First-principles data

Experiment gives Sr2SnO4 (Cmce) an optical gap of 4.6 eV (roughly, at an unstated temperature, by optical absorption). We ran DFT (r2SCAN) on Ruddlesden-Popper Sr2SnO4 (I4/mmm) and found that its r2SCAN band gap before spin-orbit correction is 3.58 eV. We ran DFT-LDA on Cs2HgTe2 (I4/mmm) and found that its computed band gap is 1.5 eV.